DFT results

## orthorhombic Ba2GeSe (#63)
r2SCAN+rVV10 results
B_0: 35 GPa

## orthorhombic Hf3NiN (#63)
r²SCAN results
B_0: 184 GPa

## tetragonal La3Ir2B2N3 (#139)
r²SCAN results
B_0: 175 GPa

## tetragonal Cs2Rb4O (#139)
r²SCAN results
B_0: 3 GPa

## orthorhombic ZrZn2Ge2 (#63)
r²SCAN results
B_0: 109 GPa

## tetragonal Sc2ZrCoPd8 (#123)
r²SCAN results
B_0: 160 GPa

## tetragonal Au2AgIn2Sn (#115)
PET-OMAD-S (machine-learned potential) results
B_0: 74 GPa

## Ba2PdZn (R3m)
r2SCAN+rVV10 results
B_0: 20 GPa

## ErUN2 (P4/mmm)
r²SCAN results
B_0: 177 GPa

## cubic LaRu4Sb12 (#204)
vdW-DF3-opt2 results
B_0: 99 GPa
measured: bulk modulus = 98 GPa

## triclinic MgV6O5F19 (#1)
r2SCAN+U+rVV10 results
B_0: 36 GPa

## trigonal W2TeSeS2 (#156)
r2SCAN+rVV10 results
B_0: 55 GPa

## trigonal MoTaNbC3 (#164)
GGA-PBEsol results
B_0: 340 GPa

## trigonal Rh2Cu (#164)
r²SCAN results
B_0: 235 GPa

## trigonal Ra5Nb4O15 (#164)
r2SCAN+rVV10 results
B_0: 120 GPa

## CuO (I4/m)
r²SCAN results
B_0: 99 GPa

## Sc2H2S (P-3m1)
r²SCAN results
B_0: 103 GPa

## Tm2S3 (Pnma)
r²SCAN results
B_0: 89 GPa

## monoclinic ScAsO3 (#15)
r²SCAN results
B_0: 83 GPa

## tetragonal LaYGa4 (#119)
r²SCAN results
B_0: 78 GPa

## rhombohedral Sr3Er2Ru12O36 (#166)
r²SCAN results
B_0: 112 GPa

## tetragonal InGaZr2Te2 (#115)
r²SCAN results
B_0: 88 GPa

## rhombohedral KNaSr2Cl6 (#146)
GGA-PBEsol results
B_0: 22 GPa

## cubic La6LuSe8 (#225)
PET-OMat-S (machine-learned potential) results
B_0: 58 GPa

## rhombohedral NiIr2Sn4 (#166)
r²SCAN results
B_0: 134 GPa

## rhombohedral RbClO3 (#160)
r²SCAN results
B_0: 20 GPa

## hcp Re
GGA-PBEsol results
B_0: 394 GPa
measured: bulk modulus = 360 GPa (hcp)

## SrCd2P2 (P-3m1)
MACE-MPA-0 (machine-learned potential) results
B_0: 57 GPa

## trigonal LaHfTaO6 (#163)
r²SCAN results
B_0: 144 GPa

## monoclinic La2MnZrS6 (#14)
r²SCAN results
B_0: 75 GPa

## trigonal Sr2CdZnO2Te2 (#156)
MACE-MPA-0 (machine-learned potential) results
B_0: 38 GPa

## cubic Na6Fe3(PO4)4 (#220)
r2SCAN+U results
B_0: 34 GPa